| crystal | space group | theory | remark | bulk over shear modulus | longitudinal sound speed [km/s] | transverse sound speed [km/s] | mean sound speed [km/s] | Debye temperature [K] | minimum lattice thermal conductivity [W/(m K)] | measured |
|---|---|---|---|---|---|---|---|---|---|---|
| AuSb2Te | R-3m | r2SCAN+rVV10 | metallic, and in good metals electrons carry most of the heat | 3.59 | 3.35 | 1.51 | 1.70 | 171 | 0.40 | - |
| Ba4Mg(CN2)4F2 | P2_1/c | r²SCAN | - | 2.65 | 4.77 | 2.39 | 2.68 | 323 | 0.87 | - |
| La6P5Te | C2/m | r2SCAN+rVV10 | metallic, and in good metals electrons carry most of the heat | 1.67 | 5.01 | 2.89 | 3.21 | 313 | 0.64 | - |
| Y4PtPS2 | P2/m | r²SCAN | metallic, and in good metals electrons carry most of the heat | 1.90 | 4.97 | 2.76 | 3.08 | 324 | 0.73 | - |
| Fe2TaSn | Fm-3m | r²SCAN | metallic, and in good metals electrons carry most of the heat | 1.70 | 5.07 | 2.91 | 3.23 | 393 | 1.0 | - |
| Zr6CN | P-31c | r²SCAN | metallic, and in good metals electrons carry most of the heat | 2.26 | 5.76 | 3.04 | 3.40 | 381 | 0.93 | - |
| SrCa4(PO4)3F | P63 | r²SCAN | - | 1.89 | 6.80 | 3.79 | 4.22 | 538 | 1.5 | - |
| Ag3CuF6 | P2_1/c | r²SCAN | - | 7.05 | 3.85 | 1.33 | 1.51 | 189 | 0.64 | - |
| C16H12CdN10S2 | P-1 | r2SCAN+rVV10 | - | 2.52 | 3.56 | 1.81 | 2.03 | 269 | 0.79 | - |
| Pt2AuZn6 | C2/m | r²SCAN | metallic, and in good metals electrons carry most of the heat | 3.29 | 4.02 | 1.87 | 2.10 | 257 | 0.73 | - |
| SrZnGaAl2 | I4mm | r²SCAN | metallic, and in good metals electrons carry most of the heat | 1.18 | 5.51 | 3.47 | 3.82 | 416 | 0.93 | - |
| CuInSeS | R3m | r²SCAN | metallic, and in good metals electrons carry most of the heat | 3.12 | 4.19 | 1.99 | 2.24 | 234 | 0.56 | - |
| ZrCr6P4 | P-6m2 | r²SCAN | metallic, and in good metals electrons carry most of the heat | 1.23 | 6.78 | 4.24 | 4.67 | 585 | 1.5 | - |
| TiNb3Sn2B2 | P3m1 | r²SCAN | metallic, and in good metals electrons carry most of the heat | 1.73 | 6.00 | 3.43 | 3.81 | 448 | 1.1 | - |
| Mg4NiO5 | C2/m | r2SCAN+U | - | 1.35 | 9.07 | 5.54 | 6.11 | 867 | 2.5 | - |
| Nd(OH)3 | P63/m | r²SCAN | - | 2.73 | 4.72 | 2.34 | 2.63 | 369 | 1.2 | - |
| Ba3SrGe2 | Ibam | r²SCAN | - | 1.80 | 2.75 | 1.55 | 1.73 | 151 | 0.28 | - |
| Ag7Zn3Ga2 | Fmmm | r²SCAN | metallic, and in good metals electrons carry most of the heat | 5.10 | 3.64 | 1.43 | 1.63 | 191 | 0.56 | - |
| dry ice (carbon dioxide) | - | r2SCAN+rVV10 | - | 2.04 | 3.40 | 1.85 | 2.06 | 258 | 0.70 | longitudinal speed of sound = 2.9 km/s (80 K, sound velocity measurement by Yamashita and Kato), transverse speed of sound = 1.65 km/s (80 K, sound velocity measurement by Yamashita and Kato), Debye temperature = 140 K (solid, calorimetric, from low-temperature heat capacity) |
| TaCrNi6 | Pmm2 | r²SCAN | metallic, and in good metals electrons carry most of the heat | 2.48 | 5.63 | 2.88 | 3.23 | 426 | 1.2 | - |
| Sr2Ag3Sn2 | C2/m | r²SCAN | metallic, and in good metals electrons carry most of the heat | 1.77 | 3.39 | 1.92 | 2.14 | 214 | 0.46 | - |
| CoCr3(PO4)4 | Pm | r2SCAN+U | - | 1.25 | 6.74 | 4.19 | 4.62 | 622 | 1.7 | - |
| Sr2LaMn2O7 | I4mm | r2SCAN+U | metallic, and in good metals electrons carry most of the heat | 1.83 | 6.72 | 3.78 | 4.21 | 539 | 1.5 | - |
| Ag3(O2)F2 | C2/m | r²SCAN | - | 6.20 | 3.39 | 1.23 | 1.40 | 175 | 0.57 | - |
| CaGa4O7 | C2/c | r²SCAN | - | 3.10 | 6.07 | 2.88 | 3.24 | 405 | 1.2 | - |
| TiMnIrSi | F-43m | r²SCAN | - | 1.87 | 6.47 | 3.61 | 4.02 | 513 | 1.4 | - |
| Heusler Ru2FeSn | - | r²SCAN | metallic, and in good metals electrons carry most of the heat | 2.16 | 5.79 | 3.09 | 3.46 | 419 | 1.1 | - |
| Sc2Rh2Ga3Ge | Cm | r²SCAN | metallic, and in good metals electrons carry most of the heat | 2.64 | 5.17 | 2.60 | 2.91 | 341 | 0.89 | - |
| BaSbTe3 | P2_12_12_1 | r2SCAN+rVV10 | - | 1.70 | 2.91 | 1.67 | 1.85 | 168 | 0.32 | - |
| Y2Au3Si2 | C2/m | r²SCAN | metallic, and in good metals electrons carry most of the heat | 2.31 | 4.23 | 2.21 | 2.48 | 275 | 0.67 | - |
| MoCr2 | Fd-3m | r²SCAN | metallic, and in good metals electrons carry most of the heat | 4.54 | 6.42 | 2.65 | 3.00 | 380 | 1.2 | - |
| Ti5RhGa2 | I4/mmm | r²SCAN | metallic, and in good metals electrons carry most of the heat | 2.53 | 5.72 | 2.91 | 3.26 | 389 | 1.0 | - |